Ta3HfC2N2 in P3m1 by DFT-HSE06 (remark: doubtful: it includes the strain energy of another functional's geometry) => heat of formation -0.71 eV per atom
RhCo3Te4Br4 in R3m by r²SCAN+rVV10 => heat of formation -0.46 eV per atom
monoclinic sodium aluminum fluoride by MACE-MPA-0 (a learned potential that was trained on PBE), at its own relaxed structure and not DFT's => heat of formation -3.12 eV per atom [measured: formation enthalpy = -3307.6 kJ/mol (cryolite, 298 K)]
Sr2LaTaO6 in Pc by DFT-r2SCAN => heat of formation -3.38 eV per atom
SnSe in Imm2 by DFT-HSE06 (remark: doubtful: it includes the strain energy of another functional's geometry) => heat of formation -0.40 eV per atom [measured: SnSe (Pnma): formation enthalpy = -83.27 kJ/mol, or -0.4315 eV/atom (298 K, Knudsen effusion mass spectrometry)]
thallium lead bromide (Tl2PbBr4) in Pbam by r²SCAN+rVV10 => heat of formation -0.98 eV per atom
nickel rhodium telluride (Ni2RhTe4) in Imma by DFT-r2SCAN => heat of formation -0.32 eV per atom
AlBa3O4F in I4/mcm by optB88-vdW (remark: doubtful: it includes the strain energy of another functional's geometry) => heat of formation -3.36 eV per atom